Compound  Space group  observed  Theory  Remark  Result
U16O31  I-43m  -  r2SCAN+U  the magnetic order is undecided  maximum local magnetic moment 1.81 μ_B; μ$_{0M}$ 0.60 T; magnitude of the spin polarisation P at the Fermi energy 100 %
SrMnTc2O6  Pmc21  -  r2SCAN+U  -  maximum local magnetic moment 4.26 μ_B; μ$_{0M}$ 0.00 T; energetic preference for ferromagnetism over the lowest-lying alternative ordering -187 meV per magnetic atom
Ba2MgGe2  P4/mbm  -  DFT (r2SCAN)  -  maximum local magnetic moment 0.06 μ_B; μ$_{0M}$ 0.03 T; magnitude of the spin polarisation P at the Fermi energy 57 %; energetic preference for ferromagnetism over the lowest-lying alternative ordering 26 meV per magnetic atom
tetragonal TlNi$_2$Se$_2$  I4/mmm  -  DFT (r2SCAN)  -  maximum local magnetic moment 0.78 μ_B; μ$_{0M}$ 0.00 T; magnitude of the spin polarisation P at the Fermi energy 0.0 %; energetic preference for ferromagnetism over the lowest-lying alternative ordering -9 meV per magnetic atom
tetragonal Sr$_2$Pb$_2$CoO$_7$  P$\bar{4}$2$_1$m  -  DFT (r2SCAN)  -  maximum local magnetic moment 2.65 μ_B; μ$_{0M}$ 0.00 T; magnitude of the spin polarisation P at the Fermi energy 0.0 %; energetic preference for ferromagnetism over the lowest-lying alternative ordering -12.4 meV per magnetic atom
rhombohedral Mg$_2$MnReO$_6$  R3  -  DFT (r2SCAN)  the magnetic order is undecided  maximum local magnetic moment 3.79 μ_B; μ$_{0M}$ 0.00 T
CuMnF6  P-1  -  DFT (r2SCAN)  -  maximum local magnetic moment 2.43 μ_B; μ$_{0M}$ 0.25 T; energetic preference for ferromagnetism over the lowest-lying alternative ordering -9 meV per magnetic atom
triclinic NaCuFe$_2$S$_4$  P1  -  DFT (r2SCAN)  -  maximum local magnetic moment 3.22 μ_B; μ$_{0M}$ 0.00 T; energetic preference for ferromagnetism over the lowest-lying alternative ordering -514 meV per magnetic atom
NiFeF5  C2/m  -  DFT (r2SCAN)  -  maximum local magnetic moment 3.95 μ_B; μ$_{0M}$ 0.00 T; energetic preference for ferromagnetism over the lowest-lying alternative ordering -71 meV per magnetic atom
triclinic W$_2$Mo$_2$N$_3$F$_9$  P1  -  r2SCAN+U  -  maximum local magnetic moment 1.36 μ_B; μ$_{0M}$ 0.00 T; energetic preference for ferromagnetism over the lowest-lying alternative ordering -8 meV per magnetic atom
tetragonal GeNbO$_4$  I4$_1$/a  -  r2SCAN+rVV10  -  maximum local magnetic moment 0.53 μ_B; μ$_{0M}$ 0.00 T; energetic preference for ferromagnetism over the lowest-lying alternative ordering -1 meV per magnetic atom
Zr5NiAl2  I4/mcm  -  r2SCAN+rVV10  the magnetic order is undecided  maximum local magnetic moment 0.31 μ_B; μ$_{0M}$ 0.18 T; magnitude of the spin polarisation P at the Fermi energy 4 %; energetic preference for ferromagnetism over the lowest-lying alternative ordering 2 meV per magnetic atom
tetragonal Mn$_3$Pt$_5$Cu$_2$  P4/m  -  DFT (r2SCAN)  -  maximum local magnetic moment 4.03 μ_B; μ$_{0M}$ 0.00 T; magnitude of the spin polarisation P at the Fermi energy 0.0 %; energetic preference for ferromagnetism over the lowest-lying alternative ordering -131.4 meV per magnetic atom
hexagonal Mn$_5$Ge$_3$B  P6$_3$/mcm  -  DFT (r2SCAN)  -  maximum local magnetic moment 2.80 μ_B; μ$_{0M}$ 1.38 T; magnitude of the spin polarisation P at the Fermi energy 23 %; energetic preference for ferromagnetism over the lowest-lying alternative ordering 29 meV per magnetic atom
Ti2Os  P-3m1  -  r2SCANh  -  maximum local magnetic moment 0.06 μ_B; μ$_{0M}$ 0.03 T
monoclinic BaFeF$_5$  Cm  -  DFT (r2SCAN)  -  maximum local magnetic moment 3.92 μ_B; μ$_{0M}$ 0.00 T; energetic preference for ferromagnetism over the lowest-lying alternative ordering -29.9 meV per magnetic atom
orthorhombic La$_2$ScO$_4$  Cmce  -  DFT (PBE)  -  maximum local magnetic moment 0.06 μ_B; μ$_{0M}$ 0.05 T; magnitude of the spin polarisation P at the Fermi energy 13 %; energetic preference for ferromagnetism over the lowest-lying alternative ordering 4 meV per magnetic atom
monoclinic Li$_3$Cr$_2$MoO$_6$  C2/m  -  DFT (r2SCAN)  the magnetic order is undecided  maximum local magnetic moment 2.32 μ_B; μ$_{0M}$ 0.32 T; energetic preference for ferromagnetism over the lowest-lying alternative ordering -230 meV per magnetic atom
scheelite gadolinium chromate(V)  -  GdCrO4 (I41/amd): ordered moment 6.8 μB (for Gd, 2 K, neutron powder diffraction), saturation moment per atom 1.312 μB (powder, 4 K, SQUID magnetometry at 9 T)  r2SCAN+U  the magnetic order is undecided  maximum local magnetic moment 6.90 μ_B; μ$_{0M}$ 1.28 T; energetic preference for ferromagnetism over the lowest-lying alternative ordering 0.0 meV per magnetic atom
K2MoBr4  P4/mmm  -  r2SCAN+U  -  maximum local magnetic moment 2.88 μ_B; μ$_{0M}$ 0.00 T; energetic preference for ferromagnetism over the lowest-lying alternative ordering -54 meV per magnetic atom
SrMn2Si2  I4/mmm  -  DFT (r2SCAN)  -  maximum local magnetic moment 3.65 μ_B; μ$_{0M}$ 0.00 T; magnitude of the spin polarisation P at the Fermi energy 0.0 %; energetic preference for ferromagnetism over the lowest-lying alternative ordering -200 meV per magnetic atom
orthorhombic ScFeCo  Cmcm  -  DFT (PBE)  -  maximum local magnetic moment 2.08 μ_B; μ$_{0M}$ 0.73 T; magnitude of the spin polarisation P at the Fermi energy 35 %; energetic preference for ferromagnetism over the lowest-lying alternative ordering 62 meV per magnetic atom
orthorhombic MnRuAl  Cmmm  -  DFT (PBE)  -  maximum local magnetic moment 2.83 μ_B; μ$_{0M}$ 0.03 T; magnitude of the spin polarisation P at the Fermi energy 69 %; energetic preference for ferromagnetism over the lowest-lying alternative ordering -198 meV per magnetic atom
monoclinic Na$_2$CuIO$_6$  P2$_1$/c  -  DFT (r2SCAN)  -  maximum local magnetic moment 0.98 μ_B; μ$_{0M}$ 0.22 T; energetic preference for ferromagnetism over the lowest-lying alternative ordering 21 meV per magnetic atom